Formula, Symmetry, Method, Volume [Å^3/atom], experiment
delafossite SmCuO₂, -, r2SCAN, 16.5, volume = 16.51 Å³/atom (diffraction)
LiCu₃HfS₄, R3m, r²SCAN+rVV10, 16.5, -